CsMnCl3 (Pm-3m), -3% biaxial strain in the (001) plane; HLE17; net magnetization 0.00 Bohr magnetons per atom
CsCl-type FeTi; DFT-r2SCAN; compression modulus 207 GPa
intermetallic TiMnCo₂ (P4/mmm); DFT-r2SCAN; elastic constant C11 309 GPa; elastic constant C12 75.3 GPa; elastic constant C13 117 GPa; elastic constant C33 286 GPa; elastic constant C44 131 GPa; elastic constant C66 89.3 GPa
Ca2MnCrO6 (P-1); r2SCAN+U; modulus of elasticity in shear 104 GPa; Young's modulus 264 GPa; transverse contraction ratio 0.27; crystal density 4.52 g/cm3; bulk modulus −V(∂P/∂V) 195 GPa; elastic anisotropy index Aᵁ 0.11
In₄CdSb₄S (R3m); r2SCAN+rVV10; compression modulus 47 GPa
Eu₂Te₄O₁₁ (C2/c); DFT-r2SCAN; dE_g/dP 8.1 meV/GPa; theoretical V(dE_g/dV) -0.40 eV; theoretical V(∂Eg^dir/∂V) -0.36 eV; d ln M/d ln V 0.11; bulk modulus −V(∂P/∂V) 48.8 GPa
NaLiTe (Pnma); DFT-PBEsol; cell volume per atom 24.0 Å³ per atom; vs lab value: volume 25.07 Å³/atom (diffraction)
ZrTi3Se8 (R-3m); r2SCAN+rVV10; Fermi-level density of states 0.094 per eV per atom